Computed values

r2SCAN+rVV10 predicts that As2Se3 in P-1 has an average As Bader charge of 0.54 e and an average Se Bader charge of -0.36 e.

r2SCAN gives Ca2RhIn8 in P4/mmm a bandwidth of hyperbolic dispersion of 0.00 eV and an average interband ε₂ between 800 and 2500 nm of 61.

r2SCAN gives GdY2Mg3ZnTl2 in Amm2 a N(E_F) of 0.38 per eV per atom.

r2SCAN predicts that Fe2ZnAl3 in P4/mmm has a real permittivity ε′ at 633 nm of 3.2 and an ε_2 at 633 nm of 21.

r2SCAN predicts that the (101) surface of SnF4 in I41/amd (ending in F over F and 2 F) has an outward relaxation of surface F atoms relative to the slab center of 0.34 angstrom.

r2SCAN gives Sc6MoAs2 in P-62m an optical reflectivity R at 450 nm of 43 %, an optical reflectivity R at 550 nm of 45 %, an optical reflectivity R at 633 nm of 57 % and an optical reflectivity R at 650 nm of 58 %.

In the lab, Ba2ZnBi2 (Ibam) shows a = 7.28, b = 14.325, c = 7.089 Å (200 K, diffraction, on the paper's own axes). HSE06 predicts that Ba2ZnBi2 in Ibam (-1.2% uniaxial strain along [010]) has a unit cell dimension a of 7.381 angstrom, a unit-cell edge length b of 14.28 angstrom, a lattice constant c of 7.154 angstrom, a D_calc of 6.677 g/cm³, an average nearest-neighbor distance of 3.080 angstrom and a minimum first-shell coordination distance d_min of Ba of 3.411 angstrom.

HSE06 gives La2NiSn in Pnma (remark: doubtful: it includes the strain energy of another functional's geometry) a heat of formation of -0.7 eV per atom.

r2SCAN gives Ti2Mo4CoAl(0001) in R-3m a specific surface energy of 2.7 J m-2.

HSE06 gives Cs2HfTa3O9F3 in P-43m a theoretical lowest direct bandgap of 5.54 eV.

r2SCAN predicts that YSc5Mg6 in Immm has an unscreened free-electron (Drude) plasma energy of 3.77 eV, a lowest bare plasma energy over all polarisations of 3.72 eV, a lowest-energy plasmon of 11.64 eV, a LSPR quality factor −ε′/ε″ (λ = 633 nm) of 0.24, an opaque-surface solar absorptance α_sol of 42 % and a visible transmittance T_vis at a film thickness of 10 nm of 29 %.

PBEsol gives Cd2HgS2Te in Cm (remark: doubtful: it relaxed to a cell whose proportions differ from the given one's by over 8%) a volume of 28 Å3/atom.

HSE06 predicts that the (110) surface of Ba3ZrS5 in I4/mcm (ending in BaS2 over Ba2Zr2S4, from the bulk band edges) has a surface IP of 4.9 eV.

HSE06+D3 predicts that NbOBr2 in C2/m has a theoretical minimum direct band gap of 1.796 eV.

r2SCAN predicts that Ca2Ag7 in Cmcm has an incompressibility of 71 GPa.

MACE-MPA-0 (machine-learned potential) gives Ti2SbS in R3m a volume of 17 Å3/atom.

r2SCAN+SOC gives C16H16N2O3 in P-1 a spin-orbit-induced spin splitting in the valence band of 0.00 meV, a linear spin-splitting coefficient for holes of 0.00 eV Å, a conduction band spin-splitting energy of 0.00 meV and a linear spin-splitting coefficient of the conduction band of 0.00 eV Å.

r2SCAN predicts that Na5TcO4F2 in Amm2 has a distance to the convex hull of 63 meV per atom, an E_coh of 4.18 eV per atom and a D_calc of 3.09 g/cm³.

r2SCAN gives VCo2B4 in Immm a minimum B–B interatomic distance of 1.74 angstrom, a Co–B nearest-neighbor distance of 2.03 angstrom and a V–B nearest-neighbor distance of 2.27 angstrom.

HSE06+SOC gives holes in the valence band of Sn5Se7 in C2/m a Seebeck coefficient (1e+20 cm⁻³ doping, 600 K) of 12 μV/K and a Seebeck coefficient (1e+21 cm⁻³ doping, 600 K) of 24 μV/K.

r2SCAN predicts that Ca2AgWO6 in P1 has a spontaneous polarization of 56.7 μC/cm², a switching energy barrier ΔE (upper limit) of 24.9 meV per atom, an upper bound on the polar well depth of -11.7 meV per atom, an ideal polarisation reversal field (upper limit) of 13.0 MV/cm and a total-energy difference E(nonpolar reference) − E(polar) of -11.7 meV per atom.

r2SCAN+rVV10 gives amorphous Ta50Si43Ti7 oxide (remark: a learned potential made the glass) a minimum thermal conductivity at room temperature (Cahill-Pohl model) of 0.82 W m-1 K-1, a Cahill-Pohl minimum thermal conductivity at high temperature of 0.88 W m-1 K-1, a speed of sound (longitudinal) of 4.24 km s⁻¹ and a shear-wave velocity V_S of 2.51 km s⁻¹.

LDA predicts that W substituting for Zr in ZrTe in P-6m2 (1 in 18) has a density of states within about 0.4 eV of the Fermi energy of 0.422 states/eV per atom.

r2SCAN gives V3Mn in Pm-3n a volume of 13 Å3/atom.

PET-OMAD-S (machine-learned potential) predicts that W2GaC in R3m (on the lattice of Nb2GaC) has a C44 of 68.72 GPa, a Poisson's ratio from the Hill-averaged bulk and shear moduli of 0.271, a polycrystalline P-wave velocity of 4.170 km s⁻¹, an aggregate shear-wave velocity V_S of 2.338 km s⁻¹ and a Debye temperature (elastic) of 320.2 K.

r2SCAN with HSE06 band edges gives Sn on Bi's site in Ba5Bi2O10 in Cc (site 4a at 0.02 0.35 0.7, in equilibrium with the phases into which the crystal would decompose) (remark: further charges may be stable) a formation energy at the VBM for charge state -1 of 2.19 eV.

Experimentally, Er2MgS4 (MnY2S4 type, Cmc21) has a density of 5.47 g/cm³ (X-ray). r2SCAN gives Er2MgS4 in Fd-3m (remark: 4f levels left out) a distance to the convex hull of 0.0 meV per atom and a D_calc of 4.80 g/cm³.

r2SCAN predicts that 193Ir Mössbauer spectroscopy of Rh4IrPt7 in P-3m1 has a δ(Ir) relative to metallic Ir of -0.30 mm/s.

r2SCAN+rVV10 with HSE06 band edges predicts that Ti on V's site in α-V2O5 in Pmmn has a charge-state transition level (+2/+1) referenced to the VBM of 1.27 eV, a charge-state transition level (+2/+1) under the CBM of 1.99 eV, a charge-state transition level (+1/-1) referenced to the VBM of 1.51 eV and a charge-state transition level (+1/-1) under the CBM of 1.75 eV.

r2SCAN+U gives SrCoOsO6 in P312 a m_h* (ab plane) of 14 mₑ and a c-axis hole effective mass of 13 mₑ.

r2SCAN predicts that Ag2Au7Ge2 in Immm has an Au–Ge nearest-neighbor distance of 2.67 angstrom and an Ag–Au nearest-neighbor distance of 2.85 angstrom.

In experiments on HfO2 (phase not stated), the refractive index is 1.95 (infrared) and the electronic permittivity is 4 (refractive index squared). r2SCAN shifted to the HSE06 gap predicts that HfO2 in C2/m has a RI (long-wavelength limit) of 1.90, an ε_∞ of 3.59, an index of refraction at 589 nm of 1.92, an optical birefringence (λ → ∞) of 0.056, a birefringence at 589 nm of 0.059 and a reciprocal dispersive power of 48.